DFT results

Q: What does PET-OMAD-S (machine-learned potential) give for MgZn2S3 in I-4m2?
A: The atomic volume is 20.3 Å^3/atom.

Task: estimate the PET-OMAD-S (machine-learned potential) result for WC-type tantalum(IV) carbide in P-6m2.
Answer: atomic volume 11.3 Å^3/atom
Experiment gives TaC (Fm-3m) a volume of 11.04 Å³/atom (diffraction).